DFT results

compound & space group & case & observed & theory & remark & result \\
\hline
triclinic AuAsTe & P-1 & - & - & r2SCAN+rVV10 & - & intensity reflection coefficient at 450 nm 49 %; intensity reflection coefficient at 550 nm 46 %; intensity reflection coefficient at 633 nm 49 %; intensity reflection coefficient at 650 nm 50 % \\
rhombohedral manganese thiophosphate & R-3 & - & - & r2SCAN+rVV10 & - & E_above_hull 0.0 meV per atom; energy of cohesion 3.92 eV atom⁻¹; mass density 2.98 g/cm^3 \\
monoclinic CuV$_2$P$_4$O$_{14}$ & P2$_1$/c & - & - & r2SCAN+U & - & occupation n_2p per O atom 5.0; O 2p-band center vs. VBM (occupied states) -4.80 eV \\
rhombohedral WZr$_3$Ca$_3$N$_8$ & R-3m & - & - & r²SCAN & - & m$_e$* (DOS) 0.37 m0; conduction band effective density of states N$_c$ at 300 K 5.6e+18 cm⁻³; E$_{CB2}$ − E$_{CB1}$ 0.52 eV; effective mass of holes 0.58 m0; density of states effective mass of holes 1.1 m0; effective valence band density of states (300 K) 2.9e+19 cm⁻³ \\
orthorhombic Al$_4$CaS$_7$ & Pmn2$_1$ & - & - & r²SCAN & - & average net Bader charge per Ca atom 1.60 e; average net Bader charge per Al atom 2.35 e; average net Bader charge per S atom -1.57 e \\
pyrite-type magnesium ditelluride & - & - & - & r2SCAN+rVV10 & - & bulk modulus B 44 GPa \\
orthorhombic Cu$_5$Mg & Cmmm & - & - & LDA & doubtful: it includes the strain energy of another functional's geometry & formation energy 0.00 eV atom⁻¹ \\
hexagonal Al$_2$SrSi$_2$ & P6$_3$/mmc & - & - & r²SCAN & - & absolute value of eQV_zz/h at the aluminum nucleus 0.652 MHz; highest zero-field quadrupole resonance frequency of the Al nuclei 0.196 MHz; V$_{zz}$ at the Si nucleus -0.04 ×10²¹ V/m²; (V$_{xx}$ − V$_{yy}$)/V$_{zz}$ at the Si site 0.00 \\
monoclinic strontium pentafluoroaluminate & P2$_1$/c & F$_{i}$ center, growth conditions most conducive to defect formation & - & r2SCAN with HSE06 band edges & - & E$_f$(q = +1, E$_F$ = E$_{VBM}$) 0.89 eV; E$_f$(q = 0, E$_F$ = E$_{VBM}$) 1.68 eV; E$_f$(q = -1, E$_F$ = E$_{VBM}$) 4.70 eV \\
rhombohedral GaCuIrBa & R3m & - & - & r²SCAN & - & interband contribution to ε$_2$ at 3 eV 7.8; interband contribution to ε$_2$ at 5 eV 3.9 \\
trigonal ZnMnSr$_2$O$_2$SeS & P3m1 & superlattice period 1 + 1 & - & PET-OMat-S (machine-learned potential) & - & stiffness matrix element C44 27.58 GPa; max. Γ phonon freq. (computed cell) 572.6 1/cm; VRH Poisson's ratio 0.298; longitudinal wave velocity of the polycrystalline aggregate 4.607 km/s; transverse wave speed c$_T$ in a polycrystalline solid 2.470 km/s; Θ$_D$ (elastic) 297.0 K \\
monoclinic DySCl & P2$_1$/c & - & - & G0W0 from r2SCAN, before the exciton & 4f levels left out & computed QP gap E$_g$ (G₀W₀, no e–h interaction) 4.42 eV \\
film of Pm-3m Ni$_3$Si (110) on R-3m B$_6$As (10-11) & - & - & - & r2SCAN+rVV10 with HSE06 band edges & this method failed a lab check: a barrier's change between two metals on one substrate & barrier height Φ$_{Bn}$ 1.77 eV; barrier height Φ$_{Bp}$ 1.62 eV \\
triclinic V$_4$SrO$_{10}$ & P-1 & - & - & r2SCAN+U & - & average net Bader charge per Sr atom 1.72 e; average net Bader charge per V atom 2.26 e; average net Bader charge per O atom -1.07 e \\
a-La$_{18.9}$Hf$_{15.1}$Pb$_{3.8}$O$_{62.3}$ & - & - & - & r2SCAN+rVV10 & a learned potential made the glass & harmonic specific heat at 100 K 0.143 J g⁻¹ K⁻¹; harmonic specific heat at 150 K 0.200 J g⁻¹ K⁻¹; harmonic specific heat at 200 K 0.241 J g⁻¹ K⁻¹; harmonic specific heat at 250 K 0.269 J g⁻¹ K⁻¹; harmonic specific heat at 300 K 0.288 J g⁻¹ K⁻¹; harmonic specific heat at 400 K 0.312 J g⁻¹ K⁻¹ \\
Ni6B2P & Immm & - & - & r²SCAN & - & computed band gap 0.00 eV \\
trigonal Cs$_2$SnN$_6$H$_{12}$ & P-3 & - & - & r2SCAN+rVV10 & - & E_above_hull 0.0 meV per atom; energy of cohesion 3.34 eV atom⁻¹; mass density 3.52 g/cm^3; formation energy with SOC -0.398 eV atom⁻¹ \\
tetragonal RhFeCaGe$_2$ & I-4m2 & - & - & r²SCAN & - & logarithmic volume derivative of the magnetic moment 0.66; B 100 GPa \\
Sr2Sn2AsP & P4mm & 119Sn Mössbauer spectrum & - & r2SCAN+rVV10 & - & mean isomer shift δ with respect to CaSnO$_3$ or SnO$_2$ 2.35 mm/s \\
orthorhombic CdAg$_2$SiS$_4$ & Pmn2$_1$ & CB electrons & - & HSE06+SOC & - & largest ratio of power factor to scattering time at 300 K 1.9 ×10¹⁰ W/(m K² s); largest ratio of power factor to scattering time at 600 K 5.3 ×10¹⁰ W/(m K² s); largest ratio of power factor to scattering time at 900 K 9.4 ×10¹⁰ W/(m K² s) \\
cubic Fe$_7$Co & Fm-3m & at the lattice parameters of CoCu$_7$ & - & GGA-PBEsol & doubtful & net magnetic moment μ 1.51 μB/atom \\
rhombohedral PuNp$_6$N$_{12}$ & R-3 & - & - & r²SCAN & - & formation energy -1.39 eV atom⁻¹ \\
monoclinic MgBa$_2$O$_3$ & C2/c & T = 300 K & - & r²SCAN & - & phonon frequency at 50% of cumulative κ$_{lat}$ (grain size 100 nm) 53 1/cm; phonon frequency at 90% of cumulative κ$_{lat}$ (grain size 100 nm) 332 1/cm \\
tetragonal dilithium peroxide & P4$_2$/mnm & ε_[100] = -0.8%, uniaxial & unstrained LiO (P63/mmc): optical gap 3.0 eV (powder, 295 K, UV/Vis diffuse reflectance) & HSE & - & computed band gap 5.54 eV \\
I4$_1$/a BaWO$_4$ (101)/I4$_1$/amd TiO$_2$ (101) & - & - & - & r2SCAN+rVV10 & - & ideal work of separation 0.91 J/m^2; smallest cross-interface atomic separation 2.22 Å; interfacial dipole energy -2.63 eV \\
triclinic Cr$_2$Sr$_5$N$_7$ & P-1 & - & - & r²SCAN & - & electron band mass 2.30 m0 \\
monoclinic Cr$_2$MnSe$_6$ & C2/m & - & - & r2SCAN+rVV10 & - & root-mean-square displacement of Mn along one axis at 0 K 0.044 Å; root-mean-square displacement of Cr along one axis at 0 K 0.047 Å; root-mean-square displacement of Se along one axis at 0 K 0.042 Å \\
orthorhombic NH$_5$SnPO$_4$F & Pnma & Mössbauer signal from 119Sn nuclei & - & r2SCAN+rVV10 & - & tin isomer shift referenced to SnO$_2$ or CaSnO$_3$ 3.04 mm/s; Sn quadrupole splitting 2.16 mm/s; V$_{zz}$ at the Sn nucleus -26.0 ×10²¹ V/m²; (V$_{xx}$ − V$_{yy}$)/V$_{zz}$ at the Sn site 0.06 \\
monoclinic ZnCuP$_2$O$_7$ & C2 & - & - & HSE & - & ion-clamped dielectric constant 3.04; n 1.74; birefringence Δn 0.074; reflectivity below the band gap 0.074; clamped-ion polarisability 11.5 Å³ per formula unit \\
BeCdGe2As4 & I-42m & - & - & Boltzmann equation in the hybrid HSE06 & - & HSE06 BTE fraction of phonon thermal conductivity arising from intermode tunneling at 300 K 0.00 %; HSE06 Boltzmann-transport lattice thermal conductivity anisotropy (highest/lowest direction) at 300 K 1.41; phonon thermal conductivity κ$_{ph}$ in the direction where it is lowest, from the Boltzmann equation with HSE06 at 300 K 13.62 W/m·K; average fractional linewidth Γ/ω at T = 300 K from the HSE06 phonon BTE 0.50 %; average lattice thermal conductivity at 300 K (HSE06) 17.34 W/m·K \\
rhombohedral Sc$_3$Li$_3$GeS$_8$ & R-3m & - & - & r²SCAN & - & E_above_hull 56 meV per atom; energy of cohesion 4.60 eV atom⁻¹; mass density 2.85 g/cm^3 \\
Pm-3m Mg$_3$NF$_3$ (100)/P6$_3$/mmc MoTe$_2$ (0001) & - & - & - & r2SCAN+rVV10 with HSE06 band edges & - & valence band step from the substrate to the film -1.20 eV; conduction band step from the substrate to the film 3.07 eV \\